Task: give the experimental result for AmSb (Fm-3m, Z = 4).
Answer: unit-cell volume 243 Å³, or 30.37 Å³ per atom

Q: What unit-cell volume has been measured for Sb2Tl7 (Im-3m, Z = 6, single crystal, X-ray diffraction)?
A: 1568 Å³, or 29.04 Å³ per atom.

Task: give the experimental result for RbU2Se6 (Immm, Z = 2, single crystal, 153 K, single-crystal XRD).
Answer: unit-cell volume 506.7 Å³, or 28.15 Å³ per atom

Q: What unit-cell volume has been measured for KCoH10C4N2O7 (P2/c, 50 atoms per cell, 173 K, diffraction)?
A: 490.6 Å³, or 9.81 Å³ per atom.

Q: What unit-cell volume has been measured for KCuF3 (tetragonal distorted perovskite, I4/mcm, 20 atoms per cell, X-ray diffraction)?
A: 269.2 Å³, or 13.46 Å³ per atom.

Task: give the experimental result for TaPdTe5 (layered orthorhombic, Cmcm, 28 atoms per cell, single crystal, 296.02 K, single-crystal X-ray diffraction).
Answer: unit-cell volume 764.9 Å³, or 27.32 Å³ per atom

Q: What unit-cell volume has been measured for RbNa8Ga3P6 (Pnma, Z = 4, 200 K, diffraction)?
A: 1710 Å³, or 23.76 Å³ per atom.

Q: What unit-cell volume has been measured for CuH7C5SeIN2 (P21/c, 68 atoms per cell, 298 K, diffraction)?
A: 834.4 Å³, or 12.27 Å³ per atom.

Q: What unit-cell volume has been measured for K3Bi (LT, Na3As type, P63/mmc, Z = 2)?
A: 363.6 Å³, or 45.45 Å³ per atom.

Task: give the experimental result for GaH6CN (Pna21, Z = 12, 150 K, diffraction).
Answer: unit-cell volume 1144 Å³, or 10.59 Å³ per atom

Q: What unit-cell volume has been measured for ZnCr2S4 (kalininite, spinel, Fd-3m, Z = 8, natural mineral with minor Cu, V and Sb)?
A: 999.1 Å³, or 17.84 Å³ per atom.

Task: give the experimental result for YbF3 (Pnma, Z = 4, diffraction).
Answer: unit-cell volume 186.9 Å³, or 11.68 Å³ per atom

Task: give the experimental result for DyCoSi2 (Cmcm, Z = 4, diffraction).
Answer: unit-cell volume 255.1 Å³, or 15.94 Å³ per atom

Q: What unit-cell volume has been measured for ThAs (Fm-3m, Z = 4, diffraction)?
A: 213 Å³, or 26.62 Å³ per atom.

Task: give the experimental result for KAu4Sn2 (tetragonal, I-4c2, 28 atoms per cell).
Answer: unit-cell volume 640.1 Å³, or 22.86 Å³ per atom

Task: give the experimental result for ErNiAl (P-62m, Z = 3, polycrystal, powder X-ray diffraction).
Answer: unit-cell volume 159.9 Å³, or 17.77 Å³ per atom

Task: give the experimental result for SnI4 (cP40, Pa-3, 40 atoms per cell).
Answer: unit-cell volume 1847 Å³, or 46.18 Å³ per atom

Task: give the experimental result for InN (zincblende, F-43m, 8 atoms per cell).
Answer: unit-cell volume 123.1 Å³, or 15.38 Å³ per atom

Q: What unit-cell volume has been measured for CdIn2S4 (spinel, Fd-3m, Z = 8)?
A: 1259 Å³, or 22.48 Å³ per atom.

Task: give the experimental result for ThIn3 (L12, Pm-3m, Z = 1, 298 K, X-ray powder diffraction).
Answer: unit-cell volume 103.5 Å³, or 25.87 Å³ per atom

Task: give the experimental result for AlSb (zincblende, F-43m, 8 atoms per cell).
Answer: unit-cell volume 228.1 Å³, or 28.51 Å³ per atom

Task: give the experimental result for Li2AlAg (F-43m, 16 atoms per cell, diffraction).
Answer: unit-cell volume 256 Å³, or 16.00 Å³ per atom

Task: give the experimental result for Sr3Rh4Sn13 (Pm-3n, Z = 2, single crystal, 300 K, single-crystal X-ray diffraction).
Answer: unit-cell volume 943 Å³, or 23.57 Å³ per atom

Task: give the experimental result for CdCr2Se4 (spinel, Fd-3m, Z = 8).
Answer: unit-cell volume 1232 Å³, or 22.00 Å³ per atom